When FeP3O9 (P2_12_12_1, orthorhombic) is calculated with r2SCAN+U, the maximum local spin magnetic moment μ_spin within a sphere is 4.10 Bohr magnetons, the mean spin-splitting energy over the uppermost 1 eV of the occupied bands is 0.010 eV, the mean spin-splitting energy over the first 1 eV of the unoccupied bands is 0.00 eV and the ΔE (lowest non-altermagnetic order minus lowest altermagnetic order) is 0.2 meV per magnetic atom.
We ran DFT (r2SCAN) on WNi9Ga2 (P4/mmm, tetragonal) and found that its N(E_F) with SOC is 0.27 per eV per atom.
We ran r2SCAN+rVV10 on AgZn2AlTe4 (I-42m) and found that its bulk modulus B is 51 GPa.
When Ag2HfF7 (C2/c) is calculated with hybrid DFT (HSE06), the calculated direct band gap is 0.93 eV and the calculated band gap including spin-orbit coupling is 0.75 eV.
We ran r2SCAN+rVV10 with HSE06 band edges on Zn on In's site in CuMgInTe3 (Cm) and found that its (0/−1) acceptor level above the valence band is 0.23 eV and its (0/−1) acceptor level below the conduction band is 1.19 eV.
When BaOs2O6 (P-31m, trigonal) is calculated with DFT (PBEsol), the wavenumber of the lowest-lying optical phonon at the Brillouin zone centre (negative if imaginary) is 54.36 cm^-1.
We ran r2SCAN+rVV10 on NaAg2TcF8 (P2/m, monoclinic) and found that its formation energy per atom is -2.07 eV/atom.
We ran DFT (r2SCAN) on Ba3SrZn2W2O12 (R3m, rhombohedral) and found that its number of 5p electrons per barium atom in filled states is 5.9, its centre of gravity of the occupied Ba 5p states with respect to the top of the valence band is -10.28 eV, its number of 3d electrons per zinc atom in filled states is 9.9, its centre of gravity of the occupied Zn 3d states with respect to the top of the valence band is -4.16 eV, its number of 5d electrons per tungsten atom in filled states is 3.1 and its centre of gravity of the occupied W 5d states with respect to the top of the valence band is -4.07 eV.
We ran RS-DDH on ordered Sc0.5Al0.5N (P3m1, trigonal) ((11-20) biaxial strain, ε_∥ = +2%, ε_⊥ = 0) and found that its calculated smallest valence-to-conduction band gap at the same k-point is 4.502 eV.
When P substituting for Se in In2TeSe (R-3m) (14.3% P) is calculated with LAK, the density of electronic states g(E) within roughly 0.4 eV on either side of the Fermi level is 0.419 states/eV per atom.
We ran hybrid DFT (HSE06) on Ba2BiInS5 (Cmc2_1, orthorhombic) and found that its unit-cell parameter a is 4.165 Å, its cell length b is 18.47 Å, its c lattice constant is 12.89 Å, its ρ is 5.083 g/cm3 and its mean nearest-neighbour distance is 2.681 Å. Measurements on it find a = 4.253, b = 18.252, c = 12.685 Å (293 K, diffraction, on the paper's own axes) and a density of 5.118 g/cm³ (single crystal, 293 K, X-ray density, single-crystal X-ray diffraction).
We ran hybrid DFT (HSE06) on CoIn2TeO8 (Cmmm, orthorhombic) and found that its magnitude of the largest Co magnetic moment within atomic spheres is 2.40 Bohr magnetons.
When Pt12AgGa3 (P4/mmm) is calculated with DFT (r2SCAN), the first-neighbor distance r(Pt–Ga) is 2.72 Å, the first-neighbor distance r(Pt–Pt) is 2.75 Å and the first-neighbor distance r(Pt–Ag) is 2.78 Å.
We ran r2SCAN+rVV10 on a-(ZnO)0.596(In2O3)0.242(SnO2)0.161 (remark: a learned potential made the glass) and found that its mass density is 6.418 g/cm3, its E-modulus is 109.317 GPa, its average cation CN is 5.016, its mean nearest-neighbour bond distance is 2.076 Å and its ΔE_form is -1.687 eV/atom.
When orthorhombic YF3 (Pnma) is calculated with DFT (r2SCAN), the energy offset between the first and second valence bands is 0.00 eV.
We ran DFT (r2SCAN) on YTlSe2 (R-3m, rhombohedral) and found that its wavenumber of the lowest-lying optical phonon at the Brillouin zone centre (negative if imaginary) is 43.28 cm^-1, its one-third of the trace of the high-frequency dielectric tensor is 7.222, its static refractive index n(0) averaged over directions is 2.687 and its refractive index difference n_e − n_o is 0.127.